Calculated properties

VCrB4 (No. 51) by PBEsol+DMFT => electronic heat capacity coefficient γ 25.026 mJ/(mol K²)
Rh2ZnSi (P4/mmm) by PBEsol+DMFT => electronic heat capacity coefficient γ 3.408 mJ/(mol K²)
In2CoNiSn2 (R3m) by PBEsol+DMFT => electronic heat capacity coefficient γ 10.086 mJ/(mol K²)
V3ZrS3Se5 (No. 8), on the lattice of Hf3ZrS3Se5 by PBEsol+DMFT => electronic heat capacity coefficient γ 106.75 mJ/(mol K²)
LiRh2Al (No. 225) by PBEsol+DMFT => electronic heat capacity coefficient γ 4.432 mJ/(mol K²)
C54 TiSi2 (Fddd) by PBEsol+DMFT => electronic heat capacity coefficient γ 2.868 mJ/(mol K²); vs experiment: Sommerfeld coefficient = 3.36 mJ/(mol K²) (from 1.6 to 22 K, from the heat capacity, on a single crystal)
Hf2TiSe6 (No. 164), on the lattice of Hf2TiS6 by PBEsol+DMFT => electronic heat capacity coefficient γ 2.034 mJ/(mol K²)
PdPtGe (No. 186) by PBEsol+DMFT => electronic heat capacity coefficient γ 2.070 mJ/(mol K²)